* L12 TiAl3 [Pm-3m, #221]: DFT-r2SCAN volumetric expansion from zero-point vibrations relative to the static lattice 0.70 % of volume, V(300 K) 15.68 Å³ per atom, density at 300 K 3.41 g/cm3, bulk modulus K0 in the static approximation 116 GPa, bulk modulus K at T = 0 K 113 GPa, bulk modulus K at T = 300 K 111 GPa [experiment: TiAl3 (I4/mmm): density = 3.35 g/cm³, bulk modulus = 97 GPa (ultrasonic pulse echo)]